Simulation summary

SevenNet-l3i5 (machine-learned potential) run on orthorhombic Ca₂OF₂ (space group Cmmm, no. 65) finished: frequency of the lowest Γ-point optical mode (negative values denote imaginary frequencies) = -75.08 1/cm
r2SCAN+rVV10 run on monoclinic K₃Be₂F₇ (space group C2/c, no. 15), NM calculation finished: average volume per atom = 14 Å3/atom
AM05 run on tetragonal Ru₂CuAl (space group I-4m2, no. 119) finished: DOS near E_F (about ±0.2 eV) = 0.964 states/eV per atom, average band velocity magnitude at E_F = 2.628 10⁵ m/s
DFT-LDA run on cubic mercury telluride (space group F-43m, no. 216) finished: average volume per atom = 33 Å3/atom [measured: volume = 33.85 Å³/atom (diffraction)]
AM05 run on wurtzite CdS (space group P63mc) (remark: without LO-TO splitting) finished: highest-frequency Γ mode without LO–TO splitting = 291 1/cm [measured: CdS (F-43m): highest zone-centre phonon = 246 cm⁻¹ (film, 4.1 nm, 100 K, in situ resonant Raman)]
r2SCAN meta-GGA run on triclinic CrV₃Se₃S (space group P1, no. 1) finished: average volume per atom = 18 Å3/atom
DFT (PBEsol) run on SrCuPF (space group P4/nmm) finished: average volume per atom = 17 Å3/atom
r2SCAN+rVV10 run on tetragonal AgP₃ (space group I-42d, no. 122) finished: average volume per atom = 19 Å3/atom
PBEsol+DMFT at 600 K with a fixed double counting, paramagnetic run on tetragonal Mn₄Al₅Si₃ (space group P4mm, no. 99), double counting: fixed, kelvin: 600 finished: PM-state E_gap (DMFT) = 0.0 eV, effective mass enhancement from dynamical mean-field theory = 1.5, electronic specific heat coefficient γ per formula unit from dynamical mean-field theory = 32.4 mJ/(mol K²), maximum persistent local magnetic moment along one axis in the paramagnetic state (DMFT) = 0.5 μ_B, largest instantaneous local magnetic moment along one axis from DMFT = 1.85 μ_B
vdW-DF3-opt2 run on beta-magnesium chloride (space group P-3m1, no. 164) finished: E_exfol = 13.2 meV Å⁻²
HSE06, of the electrons alone, at long wavelengths run on orthorhombic LiBiNb₂O₇ (space group Aem2, no. 39) finished: refractive index anisotropy (Δn) = 0.259, refr. index = 2.056
r2SCAN meta-GGA run on tetragonal HgInAlTe₄ (space group I-4, no. 82) finished: calculated density = 5.88 g/cm³, formation energy ΔE_cp relative to the most competing phases = -2 meV per atom, crystal binding energy relative to isolated atoms = 2.67 eV atom⁻¹
DFT (PBE) run on orthorhombic TiNi₂Zn (space group Pmmm, no. 47) finished: frequency of the lowest Γ-point optical mode (negative values denote imaginary frequencies) = 151.8 1/cm
DFT (PBEsol) run on CdHgS2 (space group P-4m2) finished: lattice constant a = 4.151 Å, lattice constant c = 5.841 Å, calculated density = 6.223 g/cm³, average nearest-neighbor distance ⟨d_NN⟩ = 2.532 Å
HSE06 hybrid DFT run on CaAlTcO6 (space group F-43m) finished: theoretical energy gap = 1.6 eV
r2SCAN+U+rVV10 run on cubic Ag₂MnCl₄ (space group Fd-3m, no. 227) finished: magnetic moment = 0.0 μB/atom